First-principles data

At the PET-OMAD-S (machine-learned potential) level, MgTiB4 (space group Pmmm) shows a mean linear thermal expansion coefficient at 300 K of 6.144 10⁻⁶/K, a mean Grüneisen parameter at 300 K of 1.098, a heat capacity at constant pressure at 300 K of 93.18 J/(mol K) and an entropy at 298.15 K of 62.64 J/(mol K).
According to PET-OMAD-S (machine-learned potential), tetragonal LiKTe (space group P4/nmm, no. 129) has a mean linear thermal expansion coefficient at 300 K of 32.28 10⁻⁶/K, a mean Grüneisen parameter at 300 K of 1.393, a heat capacity at constant pressure at 300 K of 73.41 J/(mol K) and an entropy at 298.15 K of 115.71 J/(mol K).
At the PET-OMAD-S (machine-learned potential) level, L12 Cu3Al shows a mean linear thermal expansion coefficient at 300 K of 21.87 10⁻⁶/K, a mean Grüneisen parameter at 300 K of 2.771, a heat capacity at constant pressure at 300 K of 98.16 J/(mol K) and an entropy at 298.15 K of 124.68 J/(mol K). Experimentally, Cu3Al (phase not stated) has a heat capacity of 97.24 J/(mol K) (290 to 373 K, mean over 17-100 C).
At the PET-OMAD-S (machine-learned potential) level, zinc-blende GaP (space group F-43m) shows a mean linear thermal expansion coefficient at 300 K of 4.852 10⁻⁶/K, a mean Grüneisen parameter at 300 K of 0.631, a heat capacity at constant pressure at 300 K of 44.02 J/(mol K) and an entropy at 298.15 K of 54.18 J/(mol K). Measurements on it find a linear thermal expansion coefficient of 5.3 10⁻⁶/K (cubic), a Grüneisen parameter of 0.76 (high-temperature value, thermal expansion), a heat capacity of 43.8 J/(mol K) (cubic) and a standard entropy of 12.4 cal/(mol K) (298 K).
According to PET-OMAD-S (machine-learned potential), w-boron nitride (BN) (space group P6_3mc, no. 186) has a mean linear thermal expansion coefficient at 300 K of 1.825 10⁻⁶/K, a mean Grüneisen parameter at 300 K of 0.834, a heat capacity at constant pressure at 300 K of 17.028 J/(mol K) and an entropy at 298.15 K of 7.310 J/(mol K). Experiment gives it a linear thermal expansion coefficient of 2.7 10⁻⁶/K (wurtzite, 296 K) and a heat capacity of 16.51 J/(mol K) (w-BN (wurtzite), 300 K). Experiment gives BN (P63/mmc) a standard entropy of 15 J/(mol K) (298.15 K, evaluated compilation).
At the DFT (PBEsol) level, rhombohedral V2ZrB6 (space group R-3m, no. 166) shows a mean linear thermal expansion coefficient at 300 K of 5.772 10⁻⁶/K, a mean Grüneisen parameter at 300 K of 1.516, a heat capacity at constant pressure at 300 K of 143.28 J/(mol K) and an entropy at 298.15 K of 104.31 J/(mol K).
At the DFT (PBEsol) level, BaLi (space group Pm-3m) shows a mean linear thermal expansion coefficient at 300 K of 20.82 10⁻⁶/K, a mean Grüneisen parameter at 300 K of 0.648, a heat capacity at constant pressure at 300 K of 50.32 J/(mol K) and an entropy at 298.15 K of 92.76 J/(mol K).
According to DFT (PBEsol), rock-salt NaCl (space group Fm-3m) has a mean linear thermal expansion coefficient at 300 K of 38.12 10⁻⁶/K, a mean Grüneisen parameter at 300 K of 1.650, a heat capacity at constant pressure at 300 K of 50.54 J/(mol K) and an entropy at 298.15 K of 72.00 J/(mol K). In the lab, NaCl (Fm-3m) shows a linear thermal expansion coefficient of 40 10⁻⁶/K (halite, 273 to 373 K), a Grüneisen parameter of 1.57 (283 K), a heat capacity of 50.8 J/(mol K) (293 K) and a standard entropy of 17.33 cal/(mol K) (halite, 298.15 K).
At the PET-OMAD-S (machine-learned potential) level, LiF (space group Fm-3m) (at 20 GPa) shows a mean linear thermal expansion coefficient at 300 K of 16.68 10⁻⁶/K, a mean Grüneisen parameter at 300 K of 1.693, a heat capacity at constant pressure at 300 K of 36.02 J/(mol K) and an entropy at 298.15 K of 24.86 J/(mol K). Measurements on LiF (Fm-3m) at ambient pressure find a linear thermal expansion coefficient of 36 10⁻⁶/K and a heat capacity of 41.6 J/(mol K) (298.15 K, evaluated compilation). Measurements on LiF (cubic, Fm-3m) at ambient pressure find a standard entropy of 35.9 J/(mol K) (298 K). Measurements on LiF (rock salt, Fm-3m) at ambient pressure find a Grüneisen parameter of 1.6 (single crystal, 300 K, from expansion, bulk modulus and heat capacity).
At the DFT-LDA level, rock-salt LiBr (space group Fm-3m) shows a mean linear thermal expansion coefficient at 300 K of 38.63 10⁻⁶/K, a mean Grüneisen parameter at 300 K of 1.875, a heat capacity at constant pressure at 300 K of 49.82 J/(mol K) and an entropy at 298.15 K of 69.10 J/(mol K). In the lab, it shows a linear thermal expansion coefficient of 48.9 10⁻⁶/K (NaCl structure, 300 K, dilatometer), a Grüneisen parameter of 1.94 (NaCl structure, from thermal data), a heat capacity of 12 cal/(mol K) (298 K) and a standard entropy of 74.1 J/(mol K) (cubic, 298 K).
According to DFT (PBEsol), α-lithium antimonide (Li3Sb) has a mean linear thermal expansion coefficient at 300 K of 17.91 10⁻⁶/K, a thermal expansion coefficient across the c axis at 300 K of 20.96 10⁻⁶/K, a thermal expansion coefficient along the c axis at 300 K of 11.80 10⁻⁶/K, a mean Grüneisen parameter at 300 K of 0.844, a heat capacity at constant pressure at 300 K of 89.04 J/(mol K) and an entropy at 298.15 K of 111.08 J/(mol K).
At the PET-OMAD-S (machine-learned potential) level, monoclinic AlBN2 (space group Cm, no. 8) shows a mean linear thermal expansion coefficient at 300 K of 3.601 10⁻⁶/K, a mean Grüneisen parameter at 300 K of 1.032, a heat capacity at constant pressure at 300 K of 52.36 J/(mol K) and an entropy at 298.15 K of 31.212 J/(mol K).
According to PET-OMAD-S (machine-learned potential), rock-salt RbI (space group Fm-3m) (at 1 GPa) has a mean linear thermal expansion coefficient at 300 K of 31.70 10⁻⁶/K, a mean Grüneisen parameter at 300 K of 1.642, a heat capacity at constant pressure at 300 K of 51.78 J/(mol K) and an entropy at 298.15 K of 113.74 J/(mol K). Experimentally, RbI (Fm-3m) at ambient pressure has a heat capacity of 51.6 J/(mol K) (283 K). Experimentally, RbI (NaCl structure, Fm-3m) at ambient pressure has a Grüneisen parameter of 1.51 (298 K, thermodynamic). Experimentally, RbI (NaCl type, Fm-3m) at ambient pressure has a linear thermal expansion coefficient of 42 10⁻⁶/K. Experimentally, RbI (cubic, Fm-3m) at ambient pressure has a standard entropy of 118 J/(mol K) (298 K).
According to DFT (PBEsol), LiAsF6 (space group R-3) (remark: doubtful) has a mean linear thermal expansion coefficient at 300 K of 52.27 10⁻⁶/K, a thermal expansion coefficient across the c axis at 300 K of 66.54 10⁻⁶/K, a thermal expansion coefficient along the c axis at 300 K of 23.72 10⁻⁶/K, a mean Grüneisen parameter at 300 K of 0.964, a heat capacity at constant pressure at 300 K of 163.92 J/(mol K) and an entropy at 298.15 K of 178.72 J/(mol K). Experiment gives it a heat capacity of 162.5 J/(mol K) (298.15 K, adiabatic calorimetry) and a standard entropy of 173.4 J/(mol K) (298.15 K, adiabatic calorimetry).
At the DFT (PBEsol) level, tetragonal AuAgMg2Sb2 (space group P-4m2, no. 115) shows a mean linear thermal expansion coefficient at 300 K of 15.00 10⁻⁶/K, a mean Grüneisen parameter at 300 K of 1.842, a heat capacity at constant pressure at 300 K of 148.08 J/(mol K) and an entropy at 298.15 K of 236.88 J/(mol K).
According to DFT (PBE), NaCl-type lithium hydride (LiH) (remark: doubtful) has a mean linear thermal expansion coefficient at 300 K of 29.92 10⁻⁶/K, a mean Grüneisen parameter at 300 K of 1.166, a heat capacity at constant pressure at 300 K of 28.06 J/(mol K) and an entropy at 298.15 K of 18.874 J/(mol K). In the lab, it shows a linear thermal expansion coefficient of 36 10⁻⁶/K (NaCl type), a heat capacity of 27.87 J/(mol K) (298 K) and a standard entropy of 20 J/(mol K) (298.15 K).
According to PET-OMAD-S (machine-learned potential), L12 ZnPt3 (space group Pm-3m, no. 221) has a mean linear thermal expansion coefficient at 300 K of 9.922 10⁻⁶/K, a mean Grüneisen parameter at 300 K of 2.306, a heat capacity at constant pressure at 300 K of 98.48 J/(mol K) and an entropy at 298.15 K of 158.28 J/(mol K).
At the PET-OMAD-S (machine-learned potential) level, tetragonal Al2RuCo (space group P4/mmm, no. 123) shows a mean linear thermal expansion coefficient at 300 K of 8.821 10⁻⁶/K, a mean Grüneisen parameter at 300 K of 1.721, a heat capacity at constant pressure at 300 K of 88.52 J/(mol K) and an entropy at 298.15 K of 92.12 J/(mol K).
According to PET-OMAD-S (machine-learned potential), Pt3Au (space group Pm-3m) has a mean linear thermal expansion coefficient at 300 K of 8.656 10⁻⁶/K, a mean Grüneisen parameter at 300 K of 2.381, a heat capacity at constant pressure at 300 K of 98.72 J/(mol K) and an entropy at 298.15 K of 165.28 J/(mol K).
According to PET-OMAD-S (machine-learned potential), tetragonal ordered LiZnAs0.5P0.5 (space group P-4m2, no. 115) has a mean linear thermal expansion coefficient at 300 K of 15.65 10⁻⁶/K, a mean Grüneisen parameter at 300 K of 1.279, a heat capacity at constant pressure at 300 K of 67.83 J/(mol K) and an entropy at 298.15 K of 82.11 J/(mol K).
According to DFT (PBEsol), AlB2-type TaB2 (space group P6/mmm) has a mean linear thermal expansion coefficient at 300 K of 6.015 10⁻⁶/K, a mean Grüneisen parameter at 300 K of 1.885, a heat capacity at constant pressure at 300 K of 50.25 J/(mol K) and an entropy at 298.15 K of 47.37 J/(mol K). As measured, it has a linear thermal expansion coefficient of 8.2 10⁻⁶/K, a heat capacity of 48.12 J/(mol K) (298.15 K) and a standard entropy of 44.4 J/(mol K) (298 K).
According to DFT (PBEsol), Sc2SbP (space group P4/mmm) has a mean linear thermal expansion coefficient at 300 K of 12.84 10⁻⁶/K, a mean Grüneisen parameter at 300 K of 1.804, a heat capacity at constant pressure at 300 K of 94.96 J/(mol K) and an entropy at 298.15 K of 122.16 J/(mol K).
According to DFT (PBEsol), rocksalt potassium bromide (KBr) has a mean linear thermal expansion coefficient at 300 K of 38.55 10⁻⁶/K, a mean Grüneisen parameter at 300 K of 1.587, a heat capacity at constant pressure at 300 K of 51.72 J/(mol K) and an entropy at 298.15 K of 95.62 J/(mol K). Measurements on KBr (Fm-3m) find a linear thermal expansion coefficient of 38.5 10⁻⁶/K (cubic, 300 K), a Grüneisen parameter of 1.43 (adiabatic decompression), a heat capacity of 52.3 J/(mol K) (298 K) and a standard entropy of 95.9 J/(mol K) (cubic, 298 K).
At the DFT (PBEsol) level, NaCl-type sodium bromide (NaBr) shows a mean linear thermal expansion coefficient at 300 K of 38.71 10⁻⁶/K, a mean Grüneisen parameter at 300 K of 1.660, a heat capacity at constant pressure at 300 K of 51.34 J/(mol K) and an entropy at 298.15 K of 85.70 J/(mol K). Experimentally, it has a linear thermal expansion coefficient of 42 10⁻⁶/K (300 K), a Grüneisen parameter of 1.672 (rock salt, 300 K), a heat capacity of 51.38 J/(mol K) (298 K) and a standard entropy of 86.8 J/(mol K) (298 K).